Calculated properties

InVO<sub>2</sub> (space group C2/m) by r2SCAN+U → states at the Fermi level per eV per atom of its element (In 5s) 0.031, states at the Fermi level per eV per atom of its element (In 5p) 0.047, states at the Fermi level per eV per atom of its element (V 3d) 0.092, states at the Fermi level per eV per atom of its element (O 2p) 0.022
monoclinic hafnium oxide, defect pair of substitutional sulfur on the oxygen site and a missing oxygen atom (S<sub>O</sub>–V<sub>O</sub>) by HSE06 hybrid DFT (remark: S_O–v_O(+6) is lower with its parts further apart; S_O–v_O(+6) has rearranged away from the named sites; S_O–v_O(+6) may not be converged; the host may rearrange around S_O–v_O(+6); a level of S_O–v_O may be missing) → net spin moment (charge +6) 0 μB
glassy tantalum zinc oxide (Ta<sub>0.67</sub>Zn<sub>0.33</sub>O<sub>2.005</sub>) by r2SCAN+rVV10 (remark: a learned potential made the glass) → density 7.361 g/cm³, Young's modulus 95.515 GPa, mean coordination of the cations 5.294, mean bond length 1.968 Å, formation energy -2.715 eV/atom
TaRuSi (space group Ima2), Ru and Ta on each other's sites, charge: 0 by r2SCAN meta-GGA → energy to exchange two nearby atoms 0.89 eV
Mn<sub>3</sub>CAs (space group Cmcm) by r2SCAN meta-GGA → net magnetic moment 0.0 μB/atom
barium titanium sulfide (space group Cc) by r2SCAN meta-GGA → bulk modulus 40 GPa; vs expt.: BaTiS3 (P63/mmc): bulk modulus 55.4 GPa (powder, synchrotron XRD in a diamond anvil cell)
BaFe<sub>3</sub>(CO<sub>3</sub>)<sub>4</sub> (space group R3) by r2SCAN+U → field gradient Vzz (Ba) -7.54 ×10²¹ V/m², field gradient's asymmetry (Ba) 0.00, quadrupole coupling size (Ba) 43.0 MHz, highest NQR line (Ba) 21.5 MHz, field gradient Vzz (Fe) 20.3 ×10²¹ V/m², field gradient's asymmetry (Fe) 0.04
Y3Si6N11 (space group P4bm) by r2SCAN meta-GGA → volume 12 Å³/atom
Sr<sub>2</sub>AuGe<sub>2</sub> (space group C2/m) by r2SCAN meta-GGA → formation energy -0.7 eV/atom
Ca<sub>7</sub>Sn<sub>2</sub>Bi<sub>2</sub> (space group R-3m) by r2SCAN meta-GGA → bulk modulus 31 GPa
YRh<sub>2</sub>Zn (space group P4/mmm) by r2SCAN meta-GGA → wavelength (dip in reflectance) 600 nm, reflectance (dip in reflectance) 48 %
magnesium bromide (space group P-3m1), at 300 kelvin by r2SCAN+rVV10 → median free path (heat carriers) 17 nm, median speed (heat carriers) 2.1 km/s, median lifetime (heat carriers) 8.2 ps
BaCu<sub>4</sub>VO(PO<sub>4</sub>)<sub>4</sub> (space group P42<sub>1</sub>2) by r2SCAN+U+rVV10 → largest atomic moment 0.73 μB, magnetisation 0.00 T, lead of parallel spins over the best other order -9 meV per magnetic atom
silicon diselenide (space group P2<sub>1</sub>/c), at 300 kelvin by r2SCAN+rVV10 → median free path (heat carriers) 22 nm, median speed (heat carriers) 1.5 km/s, median lifetime (heat carriers) 13 ps
copper(II) hypophosphite (space group P2<sub>1</sub>/c) by r2SCAN+rVV10 → density 2.85 g/cm³, energy above competing phases 176 meV/atom, cohesive energy 3.95 eV/atom
C<sub>13</sub>H<sub>19</sub>BO<sub>3</sub> (space group P-1) by r2SCAN+rVV10 → hole mass (along a) 2.4 m_e, hole mass (at 15° from b) 18 m_e, hole mass (at 12° from the normal to the ab plane) 41 m_e